Within r²SCAN+rVV10, Ra2US6 (radium uranium sulfide) [P42/nmc, No. 137] is found to have a μ0M of 0.095 T.
Ba3Te2S [Immm, No. 71] was studied in r²SCAN and r²SCAN+rVV10, where its maximum polar-mode LO frequency ωLO equals 209 cm⁻¹.
Within HSE06 hybrid DFT, CsNaMnH6 (cesium sodium manganese hydride) [F-43m, No. 216] is found to have a net magnetic moment μ of 0.33 μB/atom.
When Zr2Cu (I4/mmm) is measured, the volume is 19.33 Å³/atom (diffraction). Zr2Cu intermetallic [I4/mmm, No. 139] was studied in MACE-MPA-0 (machine-learned potential), where its volume equals 19.6 Å3/atom.
Within r2SCAN meta-GGA, Y2GaP (yttrium gallium phosphide) [Cmcm, No. 63] is found to have a mean Y Bader volume of 16.5 Å^3, a mean Ga Bader volume of 28.7 Å^3 and a mean P Bader volume of 32.6 Å^3.
Holes in LaTaO4 [Cmc21] was studied in r²SCAN+SOC, where its maximum S²σ/τ at room temperature equals 18 ×10¹⁰ W/(m K² s), its maximum S²σ/τ at 600 K equals 28 ×10¹⁰ W/(m K² s) and its maximum S²σ/τ at 900 K equals 33 ×10¹⁰ W/(m K² s).
Zn3MnTe4 [P-43m] was studied in r²SCAN+rVV10, where its bulk-to-shear modulus ratio equals 2.40, its longitudinal wave speed cL equals 3.74 km s⁻¹, its shear-wave speed cs equals 1.94 km s⁻¹, its average sound velocity equals 2.17 km s⁻¹, its Debye temperature equals 210 K and its minimum lattice thermal conductivity equals 0.45 W/(m·K).
Within r2SCAN meta-GGA, Y2HfN3 (yttrium hafnium nitride) [Immm, No. 71] is found to have a volume of 13.4 Å3/atom.
Ir(001) on an Al2O3(100) (β-gallia type) substrate was studied in r²SCAN+rVV10 with HSE06 band edges, where its Schottky barrier Φn equals 3.24 eV.
X2-Lu2SiO5 [C2/c] was studied in r²SCAN with HSE06 band edges, where its n-type Fermi-level limit below the conduction band edge equals 0.47 eV.
Pb4CdS4Se [R3m, No. 160] was studied in SevenNet-l3i5 (machine-learned potential), where its lowest q = 0 optical phonon frequency ν_opt (minus sign if imaginary) equals 26.28 cm⁻¹.
Within r²SCAN+rVV10, amorphous Si0.62Sr0.38O0.861N0.506 (remark: a learned potential made the glass) is found to have a high-frequency dielectric constant of 3.17 and a total static dielectric constant of 10.8.
KBeVTe3 (potassium beryllium vanadium telluride) [P21/m, No. 11] was studied in r²SCAN+rVV10, where its VB effective density of states at room temperature equals 1.5e+19 cm^-3, its energy separation to the next valence band of the same spin equals 0.08 eV and its ΔE to VB top of opposite spin equals 0.24 eV.
Within r²SCAN+rVV10, the (110) face of Zn3BeTe4 (zinc beryllium telluride) [P-43m, No. 215] (terminated by Te over 2 Zn and, on the other side, terminated by ZnBeTe2 over Te) is found to have a mean surface excess energy per unit area of 0.46 J/m2, an unoccupied surface-state depth (Ec − Ess) of 0.16 eV and a mean tensile surface stress averaged over in-plane directions of 0.3 N/m.
An O-site vacancy in La3CoWO6S3 [P63/m, No. 176] (in the growth environment that most promotes this defect) was studied in r²SCAN with HSE06 band edges (remark: further charges may be stable), where its defect formation energy at mid-gap equals 0.77 eV.
Within r2SCAN meta-GGA, CaZnGe2O6 [C2/c] is found to have an average on-site force constant of Ca of 153 N/m, an average on-site force constant of Zn of 196 N/m, an average on-site force constant of Ge of 577 N/m and an average on-site force constant of O of 263 N/m.
CuP15 (copper phosphide) [P-1, No. 2] was studied in r²SCAN+rVV10, where its second-order elastic constant C45 equals 4.3 GPa, its second-order elastic constant C46 equals -3.7 GPa and its second-order elastic constant C56 equals 1.1 GPa.
LaAgGa2 [Cmcm] was studied in r2SCAN meta-GGA, where its EFG Vzz (Ga) equals -2.03 ×10²¹ V/m², its quadrupole asymmetry parameter for gallium equals 0.12, its magnitude of the Ga quadrupole coupling constant equals 8.38 MHz and its highest nuclear quadrupole resonance frequency of gallium equals 4.20 MHz.
As measured, FeNi (Fm-3m) has a saturation magnetisation of 1.6 T (nominal composition, typical value). FeNi intermetallic [C2/m, No. 12] was studied in r²SCAN+SOC, where its spin magnetization μ₀M equals 1.80 T.
GeSeS [P21/c, No. 14] (temp. 300 K) was studied in r²SCAN+rVV10, where its frequency below which phonons contribute 50% of κL in 100 nm grains equals 41 cm⁻¹ and its frequency below which phonons contribute 90% of κL in 100 nm grains equals 128 cm⁻¹.
trigonal GeO2(01-11) deposited on orthorhombic ScAlN2(110) [wurtzite (10-10)], fit 3 was studied in r²SCAN+rVV10, where its shortest interatomic distance across the interface equals 1.78 Å.
Ag5BiO5 (silver bismuth oxide) [C2/m, No. 12] (biaxially strained by -0.8% in the (001) plane) was studied in DFT (PBEsol), where its volume equals 14.0 Å3/atom.
In2ZrBr4Cl2 [C2/m, No. 12] was studied in r²SCAN+rVV10, where its electron DOS effective mass equals 2.1 m₀, its effective conduction band density of states (300 K) equals 7.9e+19 cm^-3, its energy separation between the two lowest conduction bands equals 0.19 eV, its hole effective mass equals 0.71 m₀, its mh* (DOS) equals 0.88 m₀ and its VB effective density of states at room temperature equals 2.1e+19 cm^-3.
Within r²SCAN+rVV10, (BrF4)(AsF6) [P-1, No. 2] is found to have a formation energy of -1.65 eV/atom.
The (0001) face of ScZrSn intermetallic [P63/mmc, No. 194] was studied in r2SCAN meta-GGA, where its specific surface energy equals 1.37 J/m2.
RbLiSiH6 [P312, No. 149] was studied in r2SCAN meta-GGA, where its splitting of the top two valence bands equals 0.54 eV.
Within r²SCAN+rVV10, C2/m TaTe2(20-1) on Cmc21 Si2N2O(100) is found to have a shortest interatomic distance across the interface of 2.07 Å.
Pu2Pt2In intermetallic [P4/mbm, No. 127] was studied in r2SCAN meta-GGA, where its 5s-projected electron count per In site in the occupied bands equals 1.0, its occupied In 5s band center relative to the Fermi level equals -5.63 eV, its 5p-projected electron count per In site in the occupied bands equals 1.8 and its occupied In 5p band center relative to the Fermi level equals -2.55 eV.
An O-site vacancy in tetragonal LaBiOS2 (in the growth environment that most promotes this defect) was studied in r²SCAN+rVV10 with HSE06 band edges (remark: further charges may be stable; The perfect crystal gains by a distortion that a defect or a carrier set off in another calculation, so it is probably unstable at 0 K, and these numbers are for the undistorted form), where its formation energy at the VBM for charge state +2 equals -2.12 eV, its formation energy at the VBM for charge state +1 equals -0.89 eV and its formation energy at the VBM for charge state 0 equals 0.35 eV.
dehydrated natrolite (Na2Al2Si3O10) [C2, No. 5] was studied in r2SCAN meta-GGA, where its Fröhlich polaron constant α of conduction electrons equals 3.50, its electron polaron binding energy Ep equals 189 meV, its conduction-band polaron mass equals 1.0 m₀, its Fröhlich electron-phonon coupling parameter for holes equals 23.0 and its average energy of the polar longitudinal-optic modes equals 51 meV.
BiCu2O2(AsO4) [Pnma, No. 62] was studied in r2SCAN meta-GGA, where its energy above the convex hull equals 18 meV per atom, its cohesive energy equals 4.15 eV/atom, its D_calc equals 6.78 g/cm^3 and its spin-orbit-corrected formation energy per atom equals -1.101 eV/atom.
CrFeRh2 intermetallic [Pmmm, No. 47] was studied in r2SCAN meta-GGA, where its EFG Vzz (Rh) equals 4.34 ×10²¹ V/m² and its quadrupole asymmetry parameter for rhodium equals 0.03.